Computed values

## Ag2Sc2TiS6 (P-31m, trigonal)
DFT-r2SCAN results
B/G: 3.29
speed of sound (longitudinal): 4.77 km/s
transverse speed of sound: 2.22 km/s
Debye sound velocity v_D: 2.50 km/s
Debye temperature (Θ_D): 276 K
minimum lattice thermal conductivity κ_min: 0.70 W/m-K

## ZnSb2O6 (P-31m, trigonal)
DFT-r2SCAN results
B/G: 2.45
speed of sound (longitudinal): 5.87 km/s
transverse speed of sound: 3.02 km/s
Debye sound velocity v_D: 3.38 km/s
Debye temperature (Θ_D): 444 K
minimum lattice thermal conductivity κ_min: 1.3 W/m-K
experimental value: ZnSb2O6 (tetragonal trirutile, P42/mnm): Debye temperature = 539 K (ceramic, calorimetric, heat capacity)

## YCoP (I41md, tetragonal)
DFT-r2SCAN results
remark: metallic, and in good metals electrons carry most of the heat
B/G: 2.05
speed of sound (longitudinal): 5.95 km/s
transverse speed of sound: 3.23 km/s
Debye sound velocity v_D: 3.61 km/s
Debye temperature (Θ_D): 420 K
minimum lattice thermal conductivity κ_min: 1.1 W/m-K

## Sr2CoRhSi2 (P-4m2, tetragonal)
r²SCAN+rVV10 results
remark: metallic, and in good metals electrons carry most of the heat
B/G: 1.32
speed of sound (longitudinal): 4.27 km/s
transverse speed of sound: 2.62 km/s
Debye sound velocity v_D: 2.89 km/s
Debye temperature (Θ_D): 300 K
minimum lattice thermal conductivity κ_min: 0.64 W/m-K

## Ti4C3 (R-3m, rhombohedral)
DFT-r2SCAN results
remark: metallic, and in good metals electrons carry most of the heat
B/G: 2.51
speed of sound (longitudinal): 7.78 km/s
transverse speed of sound: 3.97 km/s
Debye sound velocity v_D: 4.45 km/s
Debye temperature (Θ_D): 586 K
minimum lattice thermal conductivity κ_min: 1.7 W/m-K

## Sr5PtAu (P21/m, monoclinic)
DFT-r2SCAN results
remark: metallic, and in good metals electrons carry most of the heat
B/G: 2.06
speed of sound (longitudinal): 2.59 km/s
transverse speed of sound: 1.41 km/s
Debye sound velocity v_D: 1.57 km/s
Debye temperature (Θ_D): 138 K
minimum lattice thermal conductivity κ_min: 0.26 W/m-K

## BaGaF6 (R-3m)
DFT-r2SCAN results
remark: metallic, and in good metals electrons carry most of the heat
B/G: 4.74
speed of sound (longitudinal): 4.06 km/s
transverse speed of sound: 1.65 km/s
Debye sound velocity v_D: 1.87 km/s
Debye temperature (Θ_D): 230 K
minimum lattice thermal conductivity κ_min: 0.70 W/m-K

## Sr5V2N6 (C2/c)
DFT-r2SCAN results
B/G: 2.18
speed of sound (longitudinal): 5.46 km/s
transverse speed of sound: 2.91 km/s
Debye sound velocity v_D: 3.25 km/s
Debye temperature (Θ_D): 374 K
minimum lattice thermal conductivity κ_min: 0.94 W/m-K